Simulation summary

| Compound | Symmetry | Case | Theory | Remark | Result | experimental value |
|---|---|---|---|---|---|---|
| ordered Cs0.75K0.25I | Pm-3m, no. 221 | - | PBEsol | - | bulk modulus B 10 GPa | - |
| diamond (C) | - | - | PET-OMAD-S (machine-learned potential) | - | lattice thermal conductivity at 300 K, averaged over x, y and z 2044 W m⁻¹ K⁻¹; isotropic average of the lattice thermal conductivity tensor at 300 K in the absence of isotopic disorder 2755 W m⁻¹ K⁻¹ | thermal conductivity 2000 W/(m K) (diamond, 293 K) |
| MoOF2 | P2/m, no. 10 | - | r2SCAN+U | - | maximum local magnetic moment 0.97 Bohr magnetons; J_s 0.00 T; ferromagnetic stabilization energy relative to the lowest competing magnetic order -55 meV per magnetic atom | - |
| LuYAl2O6 | P4/mmm, no. 123 | - | HSE06 | - | calculated band gap 4.48 eV | - |
| ZrSiSe | P4/nmm | - | r2SCAN+rVV10 | - | energy width of the hyperbolic regime 0.01 eV; chroma 2; CIELAB L* 71; a* -2; colour coordinate b* 1; plasma energy (minimum over polarisation directions) 1.27 eV | - |
| Na2LiHSe2 | R3m, no. 160 | - | PBE | - | magnetic moment 0.00 μ_B/atom | - |
| LiMgN | Pnma, no. 62 | - | r2SCANh | - | calculated E_g^dir 3.60 eV; calculated density 2.45 g/cm^3; formation energy ΔE_cp relative to the most competing phases -70 meV per atom | LiMgN (alloy, Fm-3m): band gap 3.2 eV (photoacoustic spectroscopy); LiMgN (antifluorite type): density 2.41 g/cm³ |
| YOF | P2_1/c, no. 14 | no spin | r2SCANh | - | average volume per atom 14.1 Å^3/atom | YOF (R-3m): volume 13.10 Å³/atom (diffraction) |
| RhIrAl2 | Fm-3m, no. 225 | - | PBEsol | - | ρ(300 K) for 8 nm × 8 nm wire 37.0 uOhm cm | - |
| CsMgF3 | P63/mmc | - | r²SCAN | - | calculated density 4.01 g/cm^3; formation energy ΔE_cp relative to the most competing phases 23 meV per atom; cohesive energy E_c 4.49 eV per atom | - |
| ordered In0.5Ga0.5P0.5Sb0.5 | R3m, no. 160 | - | PET-OMat-S (machine-learned potential) | - | formation energy -0.20 eV per atom | - |
| Ru2FeGa | P4/mmm, no. 123 | - | r²SCAN | - | average volume per atom 13.2 Å^3/atom | - |
| Na3SbSeS3 | R3m, no. 160 | temperature: 300 | self-consistent phonons (a learned potential corrected by PBEsol, on DFT's structure as the potential relaxed it when warm) | - | SCPH static-limit frequency of the lowest superlattice phonon at 300 K with a potential corrected to the PBEsol level -19 1/cm; static ω_min of the cell-doubling modes (SCPH, 300 K, PBEsol-corrected potential) -19 1/cm; static SCPH frequency of the lowest Γ-point optical mode at 300 K with a PBEsol-corrected potential 55 1/cm; static frequency of the lowest zone-center optical phonon, if polar, at 300 K (SCPH, PBEsol-corrected potential) 55 1/cm; anharmonicity score σ^A at T = 300 K from SCPH using an ML potential corrected to PBEsol 0.28; atomic volume at 300 K from SCPH with a PBEsol-corrected machine-learning potential 24.06 Å^3/atom | - |
| Sc2Zr5O13 | Cm, no. 8 | - | PBE | - | magnetic moment 0.00 μ_B/atom | - |
| LiPd2Cu | P4/mmm, no. 123 | - | r²SCAN | - | average volume per atom 13.1 Å^3/atom | - |
| InAuCuSb | P3m1, no. 156 | - | PET-OMat-S (machine-learned potential) | - | bulk modulus B 79 GPa | - |
| Li2PtAl | F-43m | - | PBEsol | - | average volume per atom 13.5 Å^3/atom | volume 13.47 Å³/atom (diffraction) |
| Cd3HgSe4 | P-43m | - | Stillinger-Weber (force field) | - | ΔH_mix relative to HgSe (F-43m) and CdSe (F-43m) 0.082 meV per atom | - |
| GaF3 | Pm-3m, no. 221 | - | r²SCAN | - | calculated band gap 5.58 eV | GaF3 (R-3c): band gap 9.8 eV |
| BiSb3Te6 | Cm, no. 8 | As on the Te site (site 4 of 6), 1 in 18 | PBE+D3(BJ) | - | lattice parameter a 7.394 Å; lattice parameter b 4.271 Å; average distance from the dopant site to its 3 nearest neighbors 2.775 Å; ΔV_atom/V_atom -1.966 % | - |
| ordered Cd0.5Zn0.5SiO3 | P2_1/c, no. 14 | - | r²SCAN | - | average volume per atom 11.2 Å^3/atom | - |
| MgCNi3 | Pm-3m, no. 221 | -1% biaxial strain in the (001) plane | PBEsol | - | average volume per atom 10.6 Å^3/atom | - |
| NdV2O6(IO3) | Pbcm, no. 57 | - | r2SCAN, of the electrons alone, at long wavelengths | - | refractive index 2.054; linear birefringence 0.112 | - |
| B2NP | P3m1 | -1.5% biaxial strain in the (0001) plane | GFN1-xTB (tight binding) | - | m_e* 0.98 m_0 | - |
| SmCuTh2N4 | P-3m1, no. 164 | - | r²SCAN | 4f levels left out | calculated E_g^dir 1.03 eV | - |
| Sr4AlSbO8 | C2/m, no. 12 | - | r²SCAN | - | m_e* 0.50 m_0 | - |
| Zr3O3N2 | Cmcm, no. 63 | - | HSE06 | - | calculated E_g^dir 4.21 eV | - |
| Ba2O(O2) | P4mm, no. 99 | - | r²SCAN | without LO-TO splitting | ω_max(Γ) 922 1/cm | - |
| ordered AlP0.5Sb0.375As0.125 | R3m, no. 160 | - | PBE | doubtful: it includes the strain energy of another functional's geometry | formation energy -0.38 eV per atom | - |
| Cs2HgCl4 | P21 | +1.6% biaxial strain in the (010) plane, other dimensions held | PBEsol+D3(BJ) | doubtful: it relaxed to a cell whose proportions differ from the given one's by over 8% | directionally averaged hole effective mass (harmonic mean) 1.001 m_0; strain energy 1.934 meV per atom; half-trace of the in-plane stress tensor (compression negative) 0.579 GPa | - |
| HfNbS4 | P2/m | - | r²SCAN | - | average volume per atom 21.8 Å^3/atom | - |
| CrCl2 | I41/amd | - | r2SCAN+U | - | formation energy -1.35 eV per atom | CrCl2 (orthorhombic, Pnnm): formation enthalpy -94.5 kcal/mol (298 K) |